{"compound": "RhGa2Al", "space_group": "Cmcm", "method": "r²SCAN", "distance to the convex hull [meV atom⁻¹]": 69, "cohesive energy per atom [eV per atom]": 4.19, "DOS at the Fermi level [per eV per atom]": 0.28, "γ_band [mJ/(mol K²)]": 2.60, "density ρ [g/cm3]": 7.40}
{"compound": "ThNp2F11", "space_group": "Ibam", "method": "r2SCAN+U", "distance to the convex hull [meV atom⁻¹]": 64, "DOS at the Fermi level [per eV per atom]": 0.37, "γ_band [mJ/(mol K²)]": 12.2, "density ρ [g/cm3]": 5.94, "N(EF) with SOC [per eV per atom]": 0.41}
{"compound": "Ru3Pt", "space_group": "Pm-3m", "method": "PET-OMAD-S (machine-learned potential)", "isotropically averaged linear thermal expansion coefficient (TEC) at 300 K [ppm/K]": 7.721, "heat-capacity-weighted average of the mode Grüneisen parameters at 300 K": 2.507, "isobaric heat capacity at 300 K [J/(mol K)]": 96.04, "entropy at 298.15 K [J/(mol K)]": 126.20}
{"compound": "Cu3Sn with Ga substituted for 3 of the 10 Sn atoms", "method": "r²SCAN", "relative formation volume ΔVf/V_elements [%]": -9.24, "formation enthalpy [eV/atom]": -0.0282, "energy relative to competing phases [eV/atom]": 0.019}
{"compound": "NbNi15Sb4", "space_group": "P4/mmm", "method": "r²SCAN", "distance to the convex hull [meV atom⁻¹]": 39, "cohesive energy per atom [eV per atom]": 4.44, "DOS at the Fermi level [per eV per atom]": 0.71, "γ_band [mJ/(mol K²)]": 33.6, "density ρ [g/cm3]": 9.70, "formation energy per atom including spin-orbit coupling [eV per atom]": -0.117}
{"compound": "Cu6InP3", "space_group": "Pmm2", "method": "PET-MAD, harmonic, on a structure that the potential relaxed and DFT didn't", "MLIP ratio of the top to the bottom of the first phonon gap (1 if gapless)": 1, "EZP (ML potential) [meV atom⁻¹]": 33.6, "MLIP vibrational entropy S_vib at 298 K [J/(mol K)]": 332}
{"compound": "Sc2InAlN4", "space_group": "P2/m", "method": "PET-OMAD-S (machine-learned potential)", "min. optical phonon freq. at Γ (imag. as negative) [cm⁻¹]": 153.1, "isotropically averaged linear thermal expansion coefficient (TEC) at 300 K [ppm/K]": 9.919, "heat-capacity-weighted average of the mode Grüneisen parameters at 300 K": 2.063, "isobaric heat capacity at 300 K [J/(mol K)]": 157.68, "entropy at 298.15 K [J/(mol K)]": 141.12}
{"compound": "beta-Ba2TiO4", "observed": "standard entropy = 196.6 J/(mol K) (298.16 K, low-temperature heat capacity)", "method": "r2SCAN, harmonic", "upper-to-lower edge frequency ratio of the lowest phonon band gap (r2SCAN, 1 if no gap)": 1.11, "ZPVE (r²SCAN) [meV atom⁻¹]": 53.2, "phonon entropy at 298 K calculated with r2SCAN [J/(mol K)]": 193.2}
{"compound": "Ti4Ta2C5", "space_group": "C2/m", "method": "PBEsol+DMFT at 600 K with a fixed double counting", "percentage of magnetic-ion-derived states at the poorer edge of the DMFT gap Eg, reported as 0 if Eg is zero or set by a wide band [%]": 0.00, "electronic heat capacity coefficient by DMFT [mJ/(mol K²)]": 9.1}
{"compound": "TaVSi6C8", "space_group": "Pm", "method": "PBEsol+DMFT", "Sommerfeld parameter γ [mJ/(mol K²)]": 23.87}
{"compound": "NiPtSn8", "space_group": "C222", "method": "PBEsol+DMFT", "Sommerfeld parameter γ [mJ/(mol K²)]": 8.42}
{"compound": "CrNi3S4", "space_group": "P-43m", "method": "PBEsol+DMFT", "Sommerfeld parameter γ [mJ/(mol K²)]": 39.576}